Calculated properties

## CdInPS (space group R3m)
GW (G₀W₀@r2SCAN) results
calculated band gap E_g: 1.69 eV

## Ga5InTe3Se3 (space group Cm)
LDA results
calculated band gap E_g: 0.83 eV

## Sn2NpK3S6 (space group C2/m)
HSE06 results
calculated band gap E_g: 0.00 eV

## SnPtY (space group P-62m)
SOGGA results
calculated band gap E_g: 0.00 eV

## Bi2Pt2LaBa (space group P-3m1)
LDA results
calculated band gap E_g: 0.00 eV

## NiK2Te2 (space group Immm)
HSE06 results
calculated band gap E_g: 1.28 eV

## cubic ZrBaO3 (space group Pm-3m), with r2SCAN cell and atomic positions
HSE06 with spin-orbit coupling results
calculated band gap E_g: 4.66 eV
measured: band gap 5.1 eV (powder, UV-vis diffuse reflectance)

## NbY4N5 (space group I4)
HSE06 results
calculated band gap E_g: 0.00 eV

## C40 CrSi2 (space group P6222), +1% strain applied along the [0001] axis
rSCAN results
calculated band gap E_g: 0.53 eV
measured: unstrained CrSi2 (P6222): band gap 0.3 eV (approximate)

## Ti2Ni (space group I4/mcm)
r2SCAN results
calculated band gap E_g: 0.00 eV

## Sn4TeSe4 (space group I4/m)
r2SCAN+rVV10 results
calculated band gap E_g: 0.00 eV

## NaKCs2Se2 (space group Ibam)
HSE06 results
calculated band gap E_g: 3.08 eV

## AlGa4NP4 (space group P1)
HSE06 results
calculated band gap E_g: 2.35 eV

## Ga16Ag15RbSe24S8 (space group P1)
HSE06 results
calculated band gap E_g: 1.63 eV

## PF3 (space group P63mc), at a pressure of 4 GPa
HSE12 results
calculated band gap E_g: 7.98 eV

## Al3GaSb4 (space group Pmn21), start: r²SCAN
GW (G₀W₀@r2SCAN) results
calculated band gap E_g: 1.55 eV

## NaSbS2 (space group P1)
r2SCAN results
calculated band gap E_g: 2.00 eV
measured: NaSbS2 (C2/c): optical gap 1.73 eV (at room temperature, by diffuse reflectance, on a powder)

## GdLi3At6 (space group C2)
HSE06 results
calculated band gap E_g: 3.29 eV

## AlPt2Sc2 (space group Immm)
OFR2 results
calculated band gap E_g: 0.00 eV

## CdxZn1−xSe (x = 0.629) (space group F-43m), chemically disordered alloy
HSE06 results
calculated band gap E_g: 1.79 eV

## TaSnMnS6 (space group P3m1)
LDA results
calculated band gap E_g: 0.00 eV

## Ir3ZrB (space group Pm-3m), in the unit cell of SmIr3B
r2SCAN results
calculated band gap E_g: 0.00 eV

## TlSe-type InGaSe2 (space group I4/mcm)
HSE06 results
calculated band gap E_g: 0.12 eV

## MnZnCaN2 (space group P3m1)
HSE06 results
calculated band gap E_g: 1.65 eV